Computed values

ScMgAg (I4mm); DFT (r2SCAN); K0 64 GPa
TiTaGe2 (titanium tantalum germanide) (No. 47); DFT (PBEsol); wavenumber of the lowest-lying optical phonon at the Brillouin zone centre (negative if imaginary) 96.07 cm⁻¹
rocksalt ScS; DFT (LDA); average DOS within approximately ±0.2 eV of the Fermi level 0.492 states/eV per atom; Fermi velocity averaged over the Fermi surface 7.621 10⁵ m/s; Hill shear modulus 64.45 GPa; Young's modulus E in the Hill approximation 163.8 GPa; c11 296.6 GPa; c12 30.06 GPa
Mo2S3Se (Pm), sheet, 1 layer; PBE+D3(BJ); cleavage energy 0.52 J/m2
chalcopyrite CuGaS2 (I-42d); hybrid DFT (HSE06); calculated E_gap 2.20 eV; vs expt.: band gap 2.43 eV (chalcopyrite)
ordered AlTe0.5Se0.5 (No. 160), sheet, 1-layer-thick film; SevenNet-l3i5+D3(BJ) (machine-learned potential); cleavage energy 0.24 J/m2
W2MoO9 (tungsten molybdenum oxide) (No. 65), (100) in-plane biaxial strain of +3%; DFT (PBEsol); elastic strain energy 37.30 meV/atom; average in-plane stress (tensile positive) 12.93 GPa
U2ReC2 (uranium rhenium carbide) (No. 139); DFT (r2SCAN); density ρ 15.19 g/cc; cohesive energy 6.92 eV per atom; DOS at EF 1.07 per eV per atom
ScCuS2 (scandium copper sulfide) (No. 156), [0001] axis strained uniaxially by +1.6%; rev-vdW-DF2; conduction-band effective mass 0.72 m₀
AlNb2C MAX phase, (10-10) in-plane biaxial strain of -1.5%; DFT (PBEsol); c-axis lattice parameter 13.64 Å; density ρ 6.650 g/cc; nearest-neighbor distance averaged over all atoms 2.320 Å; shortest Nb–neighbor distance in the first coordination shell 2.155 Å; distance from Nb to its farthest first-shell neighbor 2.174 Å; strain component in the direction normal to (10-10) 1.052 %; vs expt.: unstrained AlNb2C (P63/mmc): a = 3.107, c = 13.888 Å (polycrystal, aluminium-poor samples), density 6.5 g/cm³ (theoretical density from lattice parameters)
intermetallic Ru2RhNi (No. 156); DFT (LDA); formation energy 0.05 eV per atom
CsRb3Zn2O4 (cesium rubidium zinc oxide) (No. 8); DFT (PBE); density ρ 4.64 g/cc; E_hull (compound itself excluded from the hull) 42 meV/atom; cohesive energy 3.00 eV per atom
CsTiF4 (P4/mmm); DFT (PBE); largest site-resolved magnetic moment 0.70 μ_B; μ0M 0.11 T; magnitude of the spin polarisation of the Fermi-level density of states 100 %; E(lowest non-FM order) − E(FM) 2 meV per magnetic atom
Mn2ZnAs2 (manganese zinc arsenide) (No. 115); hybrid DFT (HSE06); calculated E_gap 0.37 eV
WS2 (R-3m); r²SCAN+D4; calculated EP at the smallest direct gap 4.03 eV; calculated offset of the absorption edge above Eg 0.60 eV
Mo4O11I2 (C2); r²SCAN+rVV10; formation energy -1.82 eV per atom
BaSnS2 (barium tin sulfide) (No. 14); r²SCAN+rVV10; average volume per atom 28.0 Å³/atom; vs expt.: volume 28.57 Å³/atom (diffraction)
Ca2Ni3S2 (R-3m); DFT (r2SCAN); density ρ 4.00 g/cc; cohesive energy 4.35 eV per atom; DOS at EF 0.102 per eV per atom
Li5BO4 (No. 63); hybrid DFT (HSE06); calculated minimum direct band gap 7.53 eV
CaYbHf2O6 (calcium ytterbium hafnium oxide) (No. 31); r²SCANh; calculated E_gap 1.59 eV
Sr2FeO5C (No. 38); r²SCAN+U; calculated E_gap 2.94 eV
TlF2 (thallium fluoride) (No. 14); r²SCAN+rVV10; K0 38 GPa
Hf3ZrN4 (P-6m2); DFT (r2SCAN); K0 272 GPa
ZnMgNF (No. 123); DFT (r2SCAN); average volume per atom 10.8 Å³/atom